| crystal | space group | system | method | remark | result | observed |
|---|---|---|---|---|---|---|
| P-3m1 MgI2(0001) on R-3m NaYS2(0001) | - | - | r2SCAN+rVV10 with HSE06 band edges | - | valence offset (film less substrate) -2.37 eV; conduction offset (film less substrate) -1.41 eV | - |
| Rb3La2Ta3O12 | Ia-3d | - | r2SCAN | - | electron self-trapping energy 0.25 eV; depth of the self-trapped electron's level 1.70 eV; depth of the level of an electron self-trapped on Ta 1.70 eV | - |
| hexagonal PbAuLa | P63mc | [1-100]–[0001] shear strain: +2.25% | MACE-MPA-0 (machine-learned potential) | - | energy relative to the unstrained cell 1.570 meV/atom; shear stress 0.810 GPa | - |
| monoclinic C4Te6 | P21/c | - | PET-OMAD-S+D3(BJ) (machine-learned potential) | - | volume 23.3 Å³/atom | - |
| orthorhombic Ga2Se3 | Imm2 | - | r2SCAN and r2SCAN+rVV10 | - | electronic permittivity 6.97; ionic permittivity 3.32; refractive index 2.64; birefringence 0.035; reflectance below the gap 0.203; electronic polarisability 19.6 Å³ per formula unit | Ga2Se3 (F-43m): refractive index 2.7 (Wemple-DiDomenico fit to the index from reflectance below the gap); Ga2Se3 (phase not stated): electronic permittivity 8.9 |
| tetragonal Nb2FeLaO7Cl | P4/mmm | - | PBEsol | - | density of states within about 0.4 eV of the Fermi level 0.242 states/eV per atom; spin polarisation near the Fermi level -80.77 %; largest spin moment on one atom 3.603 μB | - |
| monoclinic Sc2Ag2CeS6 | C2/m | - | r2SCAN | - | calculated least direct gap 0.88 eV | - |
| rhombohedral CrCo2TlCl8 | R-3 | - | HSE06 | - | sizes of the largest moments within atomic spheres (Cr) 2.74 μB; sizes of the largest moments within atomic spheres (Co) 2.57 μB | - |
| hexagonal Bi5MnNd3 | P63/mcm | - | r2SCAN+rVV10 | - | nearest neighbours (Mn–Bi) 2.95 Å; nearest neighbours (Bi–Bi) 3.22 Å; nearest neighbours (Nd–Bi) 3.22 Å | - |
| La6CN2F3 | C2/m | - | r2SCAN | - | mean Bader basin volume (La) 22.7 Å³; mean Bader basin volume (C) 17.9 Å³; mean Bader basin volume (N) 15.0 Å³; mean Bader basin volume (F) 13.5 Å³ | - |
| orthorhombic RuW3V4 | Pmmm | - | r2SCAN | - | absorption of a small sphere in water (400 to 700 nm) 10 μm²/μm³; absorption of a small sphere in water (700 to 1350 nm) 3.6 μm²/μm³ | - |
| orthorhombic GaAg2SbS4 | Pmn21 | - | r2SCAN | - | hole mass (along b) 0.78 m_e; hole mass (along c) 0.89 m_e; hole mass (along a) 1.2 m_e | - |
| tetragonal AgCuSr2N | P4/mmm | - | r2SCAN | - | colour CIELAB (L*) 70; colour CIELAB (a*) -3; colour CIELAB (b*) -2; colour CIELAB (C*) 4 | - |
| orthorhombic ZnTmCsTe3 | Cmcm | - | r2SCAN+rVV10 | - | mean phonon frequency (Cs) 55 cm-1; mean phonon frequency (Tm) 91 cm-1; mean phonon frequency (Zn) 129 cm-1; mean phonon frequency (Te) 101 cm-1 | - |
| rhombohedral Au4Rb3Fr | R-3m | - | HSE06 | - | calculated band gap 0.54 eV | - |
| orthorhombic AgSrAsO4 | Cmcm | electron carriers | r2SCAN+SOC | - | highest power factor over relaxation time (300 K) 2.6 ×10¹⁰ W/(m K² s); highest power factor over relaxation time (600 K) 7.3 ×10¹⁰ W/(m K² s); highest power factor over relaxation time (900 K) 13 ×10¹⁰ W/(m K² s) | - |
| a-Ge0.3333O0.6667 | - | Mo on the Ge site, arithmetic mean over sites | HSE06 | this method failed its lab check; a learned potential made the glass | transition level above valence band (+2/+1) 2.00 eV; transition level below conduction band (+2/+1) 3.22 eV; transition level above valence band (+1/0) 3.62 eV; transition level below conduction band (+1/0) 1.60 eV; transition level above valence band (0/-1) 4.91 eV; transition level below conduction band (0/-1) 0.31 eV | - |
| orthorhombic Cd3Be2STe4 | Imm2 | - | HSE12s | - | hole mass (harmonic mean over directions) 0.449 m_e; shear modulus (Hill average) 23.72 GPa; Young's modulus (Hill average) 61.42 GPa; highest zone-centre vibration of the computed cell 528.9 cm⁻¹; energy of mixing from Be5STe4 and Cd5STe4 in the Imm2 structure 27.61 meV/atom; Poisson's ratio (Hill average) 0.295 | - |
| trigonal WTiPbO6 | P-31c | - | r2SCAN | - | electron mass (in the ab plane) 1.6 m_e; electron mass (along c) 1.3 m_e | - |
| monoclinic PaLaSr2P4 | P2/m | - | r2SCAN+rVV10 | - | electron mass (at 3° from [101]) 0.30 m_e; electron mass (along b) 0.35 m_e; electron mass (at 3° from [10−1]) 1.6 m_e | - |
| triclinic MnKBr5 | P-1 | - | r2SCAN+U+rVV10 | - | electron mass (at 3° from c) 0.99 m_e; electron mass (at 5° from the normal to the ac plane) 2.4 m_e; electron mass (at 17° from a) 19 m_e | - |
| orthorhombic Ti2La2O7 | Cmc21 | - | r2SCAN | - | elastic constant (C44) 46.2 GPa; elastic constant (C55) 120 GPa; elastic constant (C66) 75.5 GPa | - |
| monoclinic VHfO4 | P2/c | - | r2SCAN+U and HSE06 | - | strongest infrared line 619 cm-1; strongest infrared line's intensity 1512 km/mol; total infrared intensity 7648 km/mol; highest polar longitudinal frequency 850 cm-1 | - |
| monoclinic CdAg2SiTe3Se | Cm | - | r2SCAN+SOC | - | valence spin splitting 40 meV; valence spin splitting coefficient α 0.76 eV Å; conduction spin splitting 8 meV; conduction spin splitting coefficient α 0.57 eV Å | - |